In experiments on EuPtGe3 (I4mm), the saturation moment per atom is 1.3 μB (BaNiSn3-type tetragonal, single crystal, in a saturating field, 1.85 K, magnetisation). TASK predicts that EuPtGe3 (space group I4mm) has a magnetic moment of 1.4 μB per atom.
DFT-r2SCAN gives orthorhombic ZnSiN2 an EFG tensor eigenvalue Vzz for Zn of 1.77 ×10²¹ V/m², a zinc electric field gradient (EFG) asymmetry parameter of 0.85, an absolute value of the nuclear quadrupole coupling constant of zinc of 5.21 MHz, a highest nuclear quadrupole resonance frequency of zinc of 1.41 MHz, an EFG tensor eigenvalue Vzz for Si of 0.51 ×10²¹ V/m² and a silicon electric field gradient (EFG) asymmetry parameter of 0.67.
DFT-r2SCAN predicts that PtPdNa4H4 (space group P4/mmm) has a Pd 4d partial density of states at the Fermi level per eV per Pd atom of 0.067, a Pt 5d partial density of states at the Fermi level per eV per Pt atom of 0.083 and a H 1s partial density of states at the Fermi level per eV per H atom of 0.014.
HSE06+D3 predicts that HfLi2Cl6 (space group P-31m) has a computed minimum direct band gap of 5.677 eV.
r2SCAN+rVV10 gives In2Ba3As4 (space group Pnnm) a linear pressure coefficient of Eg of 27.5 meV/GPa, a computed band gap volume deformation potential of -1.01 eV, a computed volume deformation potential of the minimum direct band gap of -1.01 eV and a bulk modulus B of 36.8 GPa.
DFT-r2SCAN gives Sr2Ni3PdAs4 (space group P-4m2) an absorption cross section per unit volume of a small sphere in water from 400 to 700 nm of 28 μm²/μm³ and an absorption cross section per unit volume of a small sphere in water from 700 to 1350 nm of 6.6 μm²/μm³.
r2SCAN+rVV10 gives Si–Sr–Zr–O–N glass (20.6 at.% Si, 13.2 at.% Sr, 7.4 at.% Zr, 38.2 at.% O and 20.6 at.% N) (remark: a learned potential made the glass) a gravimetric density of 3.928 g cm⁻³, a Young's modulus (Y) of 93.929 GPa, an average cation coordination number of 5.254, a mean bond length of 2.183 Å and a ΔEf of -2.537 eV atom⁻¹.
optB86b-vdW predicts that LaTe3 (space group Cmcm) has a magnetic moment of 0.0 μB per atom.
When Cu2O (cuprite, Pn-3m) is measured, the formation enthalpy is -168.6 kJ/mol (298 K). DFT-PBEsol gives Cu2O (space group Imma) a heat of formation of -0.3 eV atom⁻¹.
r2SCAN+rVV10 predicts that BeMgSi2P4 (space group I-4) has a heat of formation of -0.4 eV atom⁻¹.
DFT-r2SCAN gives a Sr3NaSbO6(01-12) slab (space group R-3c) (top layer a half layer of NaSr, then O, from the bulk band edges) a CBM depth below vacuum of -0.6 eV.
DFT-PBEsol predicts that CoPtF6 (space group R-3) (at 3 GPa) has a lowest optical-branch frequency at the BZ center (negative for an imaginary mode) of 156.5 1/cm.
MACE-MPA-0 (machine-learned potential) gives Hg3Cd2STe4 (space group Cm) an atomic volume of 35 Å³ per atom.
DFT-r2SCAN gives In3Ga2AsSb4 (space group R3m) (on the lattice of In3Al2AsSb4) an average nearest-neighbor distance of 2.671 Å and a ⟨d⟩ from the Ga site to its 4 NNs of 2.673 Å.
DFT-r2SCAN gives Cu2BiO4 (space group I41/a) a minimum Bi–O interatomic distance of 2.47 Å.
r2SCAN+U gives MnInPaO6 (space group P312) a minimum Mn–O interatomic distance of 1.92 Å, a minimum In–O interatomic distance of 2.14 Å and a minimum Pa–O interatomic distance of 2.20 Å.
DFT-r2SCAN predicts that Ti8C7N (space group Fm-3m) has a K0 of 269 GPa.
r2SCAN+rVV10 gives P63/m Ti3Se4(10-10) on R32 Ga7Te10(01-12) a shortest nearest-neighbour distance across the interface of 2.46 Å and a potential step due to the interface dipole of -0.91 eV.
DFT-r2SCAN predicts that Re3B deposited on AlN(10-10) has an interfacial energy σ of 3.17 J m⁻².
DFT-r2SCAN predicts that Nd2Ni2In (space group P4/mbm) has a ρλ along the worst axis of 19.3 ×10⁻¹⁶ Ω m².
r2SCAN+rVV10 predicts that a Ge2Te3(10-11) slab (space group P-31m) (top layer Te, then Ge) has a surface energy per unit area of 0.3 J m⁻².
r2SCAN+rVV10 gives BiY2 (space group P4/nmm) a wavelength of the reflectance dip of 690 nm and a minimum reflectance of the dip of 36 %.
DFT-r2SCAN gives Al2Ir2Co2MnZr (space group P-4m2) a mean net atomic charge of Zr from Bader analysis of 1.65 e, a mean net atomic charge of Mn from Bader analysis of 0.76 e, a mean net atomic charge of Co from Bader analysis of -0.49 e, a mean net atomic charge of Ir from Bader analysis of -2.61 e and a mean net atomic charge of Al from Bader analysis of 1.90 e.
DFT-PBEsol gives SnBeSb2 (space group I-42d) a VRH shear modulus G of 30.77 GPa, an E_Hill of 77.05 GPa, a C11 of 81.63 GPa, a C12 of 38.73 GPa, a C13 of 36.15 GPa and a C33 of 80.90 GPa.